Task: estimate the MS-B86bl result for SnTi3 (space group Pm-3m) (+1.2% biaxial strain in the (110) plane).
Answer: DOS within ~0.2 eV of E_F 1.309 states/eV per atom, average v_F 1.813 10⁵ m/s, elastic strain energy 3.296 meV per atom and mean in-plane stress (negative in compression) 2.765 GPa

Task: estimate the hybrid DFT (HSE06) result for Ge2Ni3Pd (space group P4mm).
Answer: DOS within ~0.2 eV of E_F 0.121 states/eV per atom

Task: estimate the r2SCAN+rVV10 result for C27H33N3O5 (space group P1).
Answer: E_f -0.22 eV per atom

Task: estimate the DFT (r2SCAN) result for Al3O6SrTl (space group P-43m).
Answer: G 29 GPa and tensile modulus 71 GPa

Q: What does DFT (r2SCAN) give for BeCMn6Nb6Si4 (space group P-62m)?
A: The mean atomic volume is 13.4 A^3/atom.

Task: estimate the DFT (r2SCAN) result for Pt7Sb2Tm (space group I4/mmm).
Answer: G 63 GPa and tensile modulus 170 GPa

Task: estimate the r2SCAN+U result for Cu2NiO4 (space group I4_1/a).
Answer: m_e* (DOS) 8.6 m₀, 300 K effective density of conduction-band states N_C 6.3e+20 cm⁻³, energy difference from the first conduction band to the next with the same spin 0.33 eV, m_h* 7.1 m₀, density of states effective mass of holes 11 m₀ and effective valence band density of states (300 K) 9.4e+20 cm⁻³

Task: estimate the DFT (PBEsol) result for theta-NTa (-1.5% biaxial strain in the (10-10) plane).
Answer: mean atomic volume 10.4 A^3/atom
Experimentally, unstrained NTa (P-6m2) has a volume of 10.78 Å³/atom (diffraction).

Q: What does r2SCAN+rVV10 give for AlGaHgSe4 (space group I-4)?
A: The electron occupation of the 5d subshell per mercury atom is 10, the mercury 5d band centre (filled states only, valence band top at zero) is -6.19 eV, the electron occupation of the 4s subshell per gallium atom is 1.0, the gallium 4s band centre (filled states only, valence band top at zero) is -6.93 eV, the electron occupation of the 4p subshell per gallium atom is 1.7 and the electron occupation of the 3p subshell per aluminum atom is 1.7.

Q: What does DFT (r2SCAN) give for Al3CaCu2 (space group P6/mmm)?
A: The interband contribution to ε_2 at 0.5 eV is 39, the interband contribution to ε_2 at 0.75 eV is 14, the interband contribution to ε_2 at 1 eV is 17, the interband contribution to ε_2 at 1.25 eV is 30, the interband contribution to ε_2 at 1.5 eV is 31 and the interband contribution to ε_2 at 2 eV is 26.

Q: What does HSE12s give for FMnO3Sr2 (space group P4/nmm) (remark: not the ground state)?
A: The maximum spin magnetic moment on a single atom is 3.476 μ_B.

Task: estimate the r2SCAN+U result for Mg14CoVO16 (space group Pmmm) (at 600 K).
Answer: median phonon MFP for thermal transport 82 nm, thermal-conductivity-weighted median phonon group velocity 5.7 km/s and κ-weighted median phonon relaxation time 15 ps